Task: estimate the DFT-r2SCAN result for La2PdAuZn4 in Amm2.
Answer: reflectivity (450 nm) 52 %, reflectivity (550 nm) 58 %, reflectivity (633 nm) 55 % and reflectivity (650 nm) 56 %

Task: estimate the PET-OMat-S (machine-learned potential) result for BaSr3Pd in Pm-3m.
Answer: Voigt–Reuss–Hill shear modulus 9.71 GPa, VRH-averaged elastic modulus E 24.81 GPa, second-order elastic constant C11 34.27 GPa, second-order elastic constant C12 10.80 GPa, second-order elastic constant C44 8.55 GPa and Poisson's ratio (Voigt–Reuss–Hill average) 0.278

Task: estimate the r²SCAN with HSE06 band edges result for a native F interstitial in YInF6 in No. 225 (at the chemical potential limit most favorable to the defect).
Answer: formation energy at the VBM for charge state 0 1.59 eV and formation energy at the VBM for charge state -1 4.32 eV

Q: What does r²SCAN+rVV10 give for Ti2PdBi in P-3m1?
A: The Drude plasma energy ħΩ_p is 2.32 eV, the rms electron group velocity at E_F is 2.63 ×10⁵ m/s, the product of resistivity and mean free path is 27.7 ×10⁻¹⁶ Ω m², the plasma frequency along the direction where it is lowest is 2.28 eV, the maximum plasma frequency is 2.40 eV and the best-axis ρλ is 26.7 ×10⁻¹⁶ Ω m².

Q: What does DFT-r2SCAN give for Sr2Ag5Ga4 in No. 69?
A: The reflectivity (450 nm) is 58 %, the reflectivity (550 nm) is 59 %, the reflectivity (633 nm) is 67 % and the reflectivity (650 nm) is 67 %.

Task: estimate the r²SCAN+rVV10 result for tetragonal TlSe in I4/mcm (at 300 K).
Answer: third-order force as a percentage of the second-order force for classical thermal displacements 24, 100 × τ_4ph⁻¹/τ_total⁻¹ for heat-carrying modes 33 and 100 × κ_C/(κ_P + κ_C) 14

Task: estimate the DFT-HSE06 result for FePt2Pd in P4/mmm (remark: not the ground state).
Answer: density of states within about 0.2 eV of the Fermi energy 0.495 states/eV per atom, spin polarization near the Fermi level -40.15 %, Voigt–Reuss–Hill shear modulus 56.15 GPa, VRH-averaged elastic modulus E 154.9 GPa, second-order elastic constant C11 276.4 GPa and second-order elastic constant C12 196.5 GPa

Q: What does r²SCAN with HSE06 band edges give for S on O's site in Li4WO5 in P-1 (site 2i at 0.17 0.81 0.57) (remark: further charges may be stable)?
A: The zero-phonon line for electron capture in charge state +1 is 3.39 eV, the Franck–Condon relaxation energy on electron trapping by the +1 charge state is 1.08 eV, the mean energy of the phonons coupled to electron capture by a center of charge +1 is 62 meV, the lower limit of the Huang-Rhys parameter for electron capture at q = +1 is 17.4, the classical energy barrier to non-radiative electron capture by the defect in charge state +1 is 1.23 eV and the E_em (radiative e⁻ capture, initial charge +1) is 2.31 eV.

Task: estimate the r²SCAN+rVV10 result for Cr4SeS5 in No. 1.
Answer: shear modulus μ 56 GPa and Young's modulus E 134 GPa

Task: estimate the r²SCAN+rVV10 result for Fe3Co2Rh in No. 123.
Answer: D_calc 8.96 g/cm³, energy above the convex hull of competing phases 9 meV per atom, E_coh 5.31 eV atom⁻¹ and DOS at the Fermi level 0.51 per eV per atom

Q: What does B1WC give for AlSn3C3N in No. 6?
A: The theoretical lowest direct bandgap is 1.899 eV.

Task: estimate the DFT-HSE06 result for Ta2WTi in No. 225 (in the Ta2WCu lattice).
Answer: theoretical VBM–CBM gap 0.00 eV

Task: estimate the DFT-r2SCAN result for CaZrV2O8 in I-4m2.
Answer: volume per atom 12.6 Å³ per atom

Task: estimate the DFT-r2SCAN result for As incorporated on the N sublattice in SrCa2N2 in No. 164 (substitution level 1/12).
Answer: unit cell dimension a 4.029 Å, c-axis length 6.895 Å, average bond length at the dopant site (7 nearest neighbors) 2.980 Å and relative change in volume per atom 5.096 %

Task: estimate the r²SCAN + SOC result for CB electrons in SrNb2O6 in No. 12.
Answer: Seebeck coefficient S at T = 300 K and doping concentration 1e+18 cm⁻³ -566 μV/K, Seebeck coefficient S at T = 300 K and doping concentration 1e+19 cm⁻³ -369 μV/K, Seebeck coefficient S at T = 300 K and doping concentration 1e+20 cm⁻³ -183 μV/K and Seebeck coefficient S at T = 300 K and doping concentration 1e+21 cm⁻³ -59 μV/K

Q: What does DFT-r2SCAN give for Mg2TiSiN4 in Pmn21?
A: The formation energy relative to the convex hull is 94 meV per atom, the E_coh is 5.36 eV atom⁻¹ and the D_calc is 3.27 g/cm³.

Task: estimate the DFT-PBEsol result for Bi2TeO6 in Ccce.
Answer: lowest q = 0 optical phonon frequency ν_opt (minus sign if imaginary) -73.72 cm-1, relative permittivity ε_r (electronic contribution, averaged over directions) 6.265 and static refractive index n(0) averaged over directions 2.503

Q: What does r²SCAN+rVV10 give for HfScOx glass (Hf:Sc = 64:36) (remark: a learned potential made the glass)?
A: The Cahill-Watson-Pohl minimum thermal conductivity at T = 300 K is 0.95 W m⁻¹ K⁻¹, the high-temperature minimum thermal conductivity (Cahill model) is 1.1 W m⁻¹ K⁻¹, the longitudinal speed of sound is 4.98 km/s and the transverse sound velocity v_t is 2.62 km/s.

Task: estimate the DFT-PBEsol result for Mg2Zn4Se4TeS in No. 8.
Answer: volume per atom 24.0 Å³ per atom

Task: estimate the r²SCAN+rVV10 result for pyrargyrite Ag3SbS3 in R3c.
Answer: volume per atom 21.9 Å³ per atom
In the lab, it shows a volume of 21.91 Å³/atom (diffraction).

Task: estimate the DFT-r2SCAN result for Ba3La2Sb4 in No. 193.
Answer: D_calc 5.85 g/cm³, energy above the convex hull of competing phases 326 meV per atom, E_coh 3.78 eV atom⁻¹ and DOS at the Fermi level 0.11 per eV per atom

Task: estimate the r²SCAN+U result for CuMnVO4 in No. 63.
Answer: F_vib including zero-point energy at 50 K 61 meV per atom, F_vib including zero-point energy at 100 K 59 meV per atom, F_vib including zero-point energy at 200 K 46 meV per atom, F_vib including zero-point energy at 298 K 26 meV per atom, F_vib including zero-point energy at 600 K -74 meV per atom and F_vib including zero-point energy at 1000 K -261 meV per atom

Task: estimate the DFT-r2SCAN result for VMo2CoP4 in No. 164.
Answer: modulus of the molybdenum nuclear quadrupole coupling e²Qq/h 2.12 MHz, highest nuclear quadrupole resonance frequency of molybdenum 0.637 MHz, EFG V_zz (Co) 0.43 ×10²¹ V/m², Co-site field-gradient asymmetry parameter 0.29, modulus of the cobalt nuclear quadrupole coupling e²Qq/h 4.33 MHz and highest nuclear quadrupole resonance frequency of cobalt 0.919 MHz

Task: estimate the r²SCAN+U+rVV10 result for the (010) face of vivianite (Fe3(PO4)2·8H2O) (outermost layer 2 H, subsurface 2 O and 2 H, from the bulk band edges).
Answer: E_vac − E_CBM 1.03 eV